| compound | symmetry | case | functional | remark | result | measured |
|---|---|---|---|---|---|---|
| MoVS3Se | Pmm2 | - | HISS | - | density of states within about 0.4 eV of the Fermi energy 0.300 states/eV per atom | - |
| LiMnO(AsO4) | P-1 | at 300 kelvin | r2SCAN+U | - | κ_lat 6.8 W/m·K; isotopically pure κph 6.8 W/m·K; lattice thermal conductivity of a polycrystal with 100 nm grains 5.0 W/m·K; lattice heat diffusivity 2.4 mm²/s; ρc_v 2.84 MJ/(m³ K); heat-capacity-weighted mean anharmonic linewidth relative to frequency (%) 2.5 | - |
| Im-3m W(100) on Pmmn CuTe(001) | - | - | r2SCAN+rVV10 | - | ideal work of separation 2.34 J/m²; minimum atom–atom distance between film and substrate 2.76 Å; CPD -0.47 eV | - |
| Li2SmGdF8 | I-4 | - | HSE06 hybrid DFT | 4f levels left out | calculated band-gap energy 10.03 eV | - |
| CuAl4 | I4/m | - | r2SCAN meta-GGA | - | hyperbolic spectral bandwidth Δ(ħω) 0.00 eV; mean ε2 over 800–2500 nm (interband only, no Drude term) 57 | - |
| BaP4Te2 | Pnma | - | r2SCAN+rVV10 | - | volume per atom 27.3 Å^3/atom | volume 27.01 Å³/atom (diffraction) |
| Sc3CoGa5 | Amm2 | - | r2SCAN meta-GGA | - | average partial charge on scandium by Bader partitioning 1.48 e; average partial charge on cobalt by Bader partitioning -0.59 e; average partial charge on gallium by Bader partitioning -0.77 e | - |
| Cd2SeS | I-42d | - | r2SCAN+rVV10 | - | bulk modulus K 58 GPa | - |